andalusite (Al2SiO5): theory against experiment

### Thermal expansion at 300 K
| source | value | notes |
|---|---|---|
| r²SCAN | 6.2 10⁻⁶/K | calculated |
| r2SCAN, quasi-harmonic to first order | 6 10⁻⁶/K | calculated |
| lab | 8.5 10⁻⁶/K | 300 to 1273 K, powder XRD |
| lab | 6.2 10⁻⁶/K | andalusite, 293 to 1273 K |
| lab | 8.7 10⁻⁶/K | andalusite, 298 to 573 K |

### Volume
| source | value | notes |
|---|---|---|
| SevenNet-0 (machine-learned potential) | 11.03 Å³/atom | calculated |
| PET-MAD-S 1.6 (machine-learned potential) | 10.71 Å³/atom | calculated |
| GGA-PBEsol | 10.77 Å³/atom | calculated |
| MACE-MPA-0 (machine-learned potential) | 11.08 Å³/atom | calculated |
| HSE | 10.68 Å³/atom | calculated |
| SevenNet-0+D3(BJ) (machine-learned potential) | 10.81 Å³/atom | calculated |
| MACE-MPA-0+D3(BJ) (machine-learned potential) | 10.87 Å³/atom | calculated |
| rigid-ion Morse (force field) | 10.53 Å³/atom | calculated |
| GGA-PBE | 11.03 Å³/atom | calculated |
| PET-OMat-S (machine-learned potential) | 11.02 Å³/atom | calculated |
| r²SCAN | 10.69 Å³/atom | calculated |
| r2SCAN+rVV10 | 10.62 Å³/atom | calculated |
| lab | 10.70 Å³/atom | 298 K, diffraction |
| lab | 10.71 Å³/atom | 295 K, diffraction |
| lab | 10.69 Å³/atom | diffraction |

### Static dielectric constant
| source | value | notes |
|---|---|---|
| r²SCAN | 7 | calculated |
| GGA-PBEsol | 7.248 | calculated |
| lab | 8.28 | measured on mineral powder |

### Poisson's ratio
| source | value | notes |
|---|---|---|
| r²SCAN | 0.24 | calculated |
| lab | 0.246 | andalusite, single crystal, 298 K, Hill average from single-crystal elastic constants, Brillouin scattering |

### Heat capacity at 300 K
| source | value | notes |
|---|---|---|
| r2SCAN, quasi-harmonic to first order, at constant pressure, with the electrons' part, if any | 124 J/(K mol Al2SiO5) | calculated |
| lab | 123 J/(mol K) | heat capacity, andalusite, 295 K |
| lab | 122.1 J/(mol K) | heat capacity, andalusite, 296.2 K |
| lab | 122.44 J/(mol K) | heat capacity, andalusite, 298 K |
| lab | 29.363 cal/(mol K) | heat capacity, andalusite, 300 K |

### Longitudinal speed of sound
| source | value | notes |
|---|---|---|
| r²SCAN | 9.58 km/s | calculated |
| lab | 9.763 km/s | andalusite, single crystal, Voigt average of single-crystal stiffnesses, Brillouin scattering |
| lab | 9.76 km/s | Voigt average of Brillouin elastic constants of Vaughan and Weidner |

### Bulk modulus
| source | value | notes |
|---|---|---|
| r²SCAN | 159 GPa | calculated |
| r2SCAN+rVV10 | 162 GPa | calculated |
| HSE | 157 GPa | calculated |
| the RPA on the bulk modulus (on r2SCAN's orbitals) | 154 GPa | calculated |
| lab | 144.2 GPa | single crystal, single-crystal X-ray diffraction to 9.8 GPa |

### Shear modulus
| source | value | notes |
|---|---|---|
| r²SCAN | 98 GPa | calculated |
| r2SCAN+rVV10 | 98 GPa | calculated |
| HSE | 97 GPa | calculated |
| lab | 99.1 GPa | andalusite, single crystal, 298 K, isotropic average |
| lab | 100.4 GPa | andalusite, single crystal, Voigt average of single-crystal stiffnesses, Brillouin scattering |

### Formation energy
| source | value | notes |
|---|---|---|
| r2SCAN+rVV10 | -3.247 eV/atom | calculated |
| MACE-MPA-0 (machine-learned potential) | -3.11 eV/atom | calculated |
| r²SCAN | -3.205 eV/atom | calculated |
| HSE | -3.073 eV/atom | calculated |
| r2SCAN+D3(BJ) | -3.231 eV/atom | calculated |
| the RPA on formation and cohesion (on r2SCAN's orbitals) | -3.28 eV/atom | calculated |
| SevenNet-0+D3(BJ) (machine-learned potential) | -3.022 eV/atom | calculated |
| SevenNet-0 (machine-learned potential) | -2.974 eV/atom | calculated |
| r2SCAN+D4 | -3.243 eV/atom | calculated |
| GGA-PBE | -2.951 eV/atom | calculated |
| GGA-PBEsol | -3.052 eV/atom | calculated |
| lab | -2592 kJ/mol, or -3.358 eV/atom | formation enthalpy, 298 K, NIST-JANAF thermochemical tables |
| lab | -2591.3 kJ/mol, or -3.3571 eV/atom | formation enthalpy, andalusite, 298 K |

### Lattice thermal conductivity at 300 K
| source | value | notes |
|---|---|---|
| Boltzmann equation in r2SCAN+rVV10 | 13.02 W/(m K) | calculated |
| Boltzmann equation in r2SCAN | 11.74 W/(m K) | calculated |
| Boltzmann equation in the hybrid HSE06, by the Boltzmann equation in HSE06 | 10.03 W/(m K) | calculated |
| r²SCAN | 11 W/(m K) | calculated |
| lab | 7.58 W/(m K) | thermal conductivity, andalusite, 293 K |
| lab | 7.57 W/(m K) | thermal conductivity, andalusite, polycrystal, 298 K |
| lab | 11 W/(m K) | thermal conductivity, andalusite, 273 K |